Calculated properties

Q: What does DFT (r2SCAN) give for Cu₄Au₂Zn (I4/mmm)?
A: The calculated band-gap energy (incl. SOC) is 0.00 eV.

Task: estimate the MACE-MPA-0 (machine-learned potential) result for CuGaCl₄ (I4̄).
Answer: lowest Γ-point phonon frequency excluding acoustic modes (imaginary reported as negative) 43.89 cm-1

Q: What does r2SCAN+rVV10 give for amorphous N36C35Si29 at 2.783 g/cm³ (remark: a learned potential made the glass; this method failed its lab check; its conductivities tend to be low)?
A: The Allen-Feldman thermal conductivity at 100 K is 0.475 W m-1 K-1, the Allen-Feldman thermal conductivity at 150 K is 0.785 W m-1 K-1, the Allen-Feldman thermal conductivity at 200 K is 1.03 W m-1 K-1, the Allen-Feldman thermal conductivity at 250 K is 1.21 W m-1 K-1, the Allen-Feldman thermal conductivity at 400 K is 1.51 W m-1 K-1 and the Allen-Feldman thermal conductivity at 500 K is 1.61 W m-1 K-1.

Task: estimate the r2SCAN+U result for LT-LiCoO₂.
Answer: heat of formation -1.70 eV/atom
Experiment gives LiCoO2 (R-3m) a formation enthalpy of -679.6 kJ/mol (powder, 300 K).

Task: estimate the r2SCAN with HSE06 band edges result for a N dopant on an O site (N_O) in scheelite ZrGeO₄.
Answer: donor level (1+/0) above E_v 1.32 eV, donor level (1+/0) below E_c 4.46 eV, acceptor level (0/1-) above E_v 2.34 eV and acceptor level (0/1-) below E_c 3.44 eV

Task: estimate the r2SCAN+rVV10 result for La₆P₃OS₂ (C2/m).
Answer: modulus of rigidity (G) 47.9 GPa, elastic modulus 121 GPa, Poisson ratio 0.26, density 5.58 g/cm^3, K 85.3 GPa and universal anisotropy 0.79

Task: estimate the DFT (r2SCAN) result for TaGa (Cmcm).
Answer: ω_p 3.37 eV, root mean square (RMS) electron velocity on the Fermi surface 5.74 ×10⁵ m/s, product of resistivity and mean free path 27.3 ×10⁻¹⁶ Ω m², ω_p,min 3.03 eV, max. plasma freq. 3.59 eV and best-axis ρλ 25.3 ×10⁻¹⁶ Ω m²

Q: What does r2SCAN with HSE06 band edges give for the O vacancy (Vac_O) in zircon-type LuVO₄ (at the allowed chemical potentials that minimize its formation energy) (remark: further charges may be stable)?
A: The charge-state +1 formation energy (E_F at the VB maximum) is -1.11 eV and the charge-state 0 formation energy (E_F at the VB maximum) is 2.48 eV.

Q: What does DFT (r2SCAN) give for Cs3Ga4Al5 (I-4m2)?
A: The mean atomic volume is 26.9 Å³/atom.

Q: What does r2SCAN+rVV10 give for CsTl₂IF₂ (P2₁/m)?
A: The per-atom electron population of the occupied Cs(5p) states is 5.9, the normalized first moment of the occupied Cs 5p projected density of states about the VBM is -6.81 eV, the per-atom electron population of the occupied Tl(6s) states is 1.8, the normalized first moment of the occupied Tl 6s projected density of states about the VBM is -3.26 eV, the per-atom electron population of the occupied Tl(6p) states is 0.7 and the normalized first moment of the occupied Tl 6p projected density of states about the VBM is -2.76 eV.

Task: estimate the r2SCAN+rVV10 result for the (001) NbWSeS₃ surface (Pm) (Se termination above S).
Answer: work function φ 5.80 eV

Q: What does hybrid DFT (HSE06) give for AgAlS₂ (R3m)?
A: The calculated minimum direct band gap is 2.78 eV and the calculated band-gap energy (incl. SOC) is 2.69 eV.
In the lab, AgAlS2 (I-42d) shows a band gap of 3.13 eV (single crystal, room-temperature gap). In the lab, AgAlS2 (chalcopyrite, I-42d) shows a band gap of 3.13 eV.

Task: estimate the PET-OMat-S+D3(BJ) (machine-learned potential) result for BeZnTe₂ (P4̄m2) (biaxially strained by +0.75% in the (001) plane).
Answer: mean atomic volume 25.1 Å³/atom

Task: estimate the DFT (r2SCAN) result for SrIn₂Ga (P4/nmm).
Answer: per-atom electron population of the occupied Ga(4p) states 2.5 and mean energy of the filled gallium 4p states measured from the Fermi level -2.90 eV

Task: estimate the DFT (r2SCAN) result for BaMg₂Ga₂ (I4/mmm).
Answer: first-neighbor distance r(Ga–Ga) 2.56 Å, minimum Mg–Ga interatomic distance 2.86 Å and minimum Ba–Ga interatomic distance 3.58 Å

Task: estimate the DFT (r2SCAN) result for PbMnPaO₆ (C2).
Answer: heat of formation -2.32 eV/atom

Q: What does DFT (r2SCAN) give for a neutral H interstitial defect (Hᵢ) in K₃BiAs₆Se₁₂ (P3̄) (cell size N_atoms = 44)?
A: The net spin magnetisation per cell is 1 Bohr magnetons and the maximum local spin moment is 0.226 Bohr magnetons.

Task: estimate the DFT (r2SCAN) result for KCeB12 (Fm-3m).
Answer: magnetisation μ_0M 0.077 T

Task: estimate the DFT (r2SCAN) result for Nb₄AlC₃ (P6₃/mmc).
Answer: plasma frequency anisotropy ω_p,mid/ω_p,max along the principal axes 1, solar absorptivity of a planar surface 45 %, daylight transmittance at a film thickness of 10 nm 15 %, quasi-static Q_LSPR (−ε_1/ε_2) at 633 nm 0.00, reflectivity R(λ = 633 nm) 59 % and difference in %R between polarizations (λ = 633 nm) 11 points

Task: estimate the r2SCAN+rVV10 result for Sn3As (Pmm2).
Answer: ε_2^inter(0.5 eV) 39, ε_2^inter(0.75 eV) 60, ε_2^inter(1 eV) 81, ε_2^inter(1.25 eV) 67, ε_2^inter(1.5 eV) 47 and ε_2^inter(2 eV) 26

Task: estimate the DFT (r2SCAN) result for Rh₃S₈ (R3̄).
Answer: L* (CIELAB colour) 71, redness (a*) 4, b* (CIELAB color) 0.00 and C*_ab 4

Task: estimate the DFT (r2SCAN) result for CaAg₆F₁₂ (P1).
Answer: mean atomic volume 15.1 Å³/atom

Q: What does PBE+D3 give for full-Heusler Ru₂VGe?
A: The heat of formation is -0.39 eV/atom.

Task: estimate the hybrid DFT (HSE06) result for Cs₂LiInF₆ (P3̄m1).
Answer: electron band mass 0.56 m_e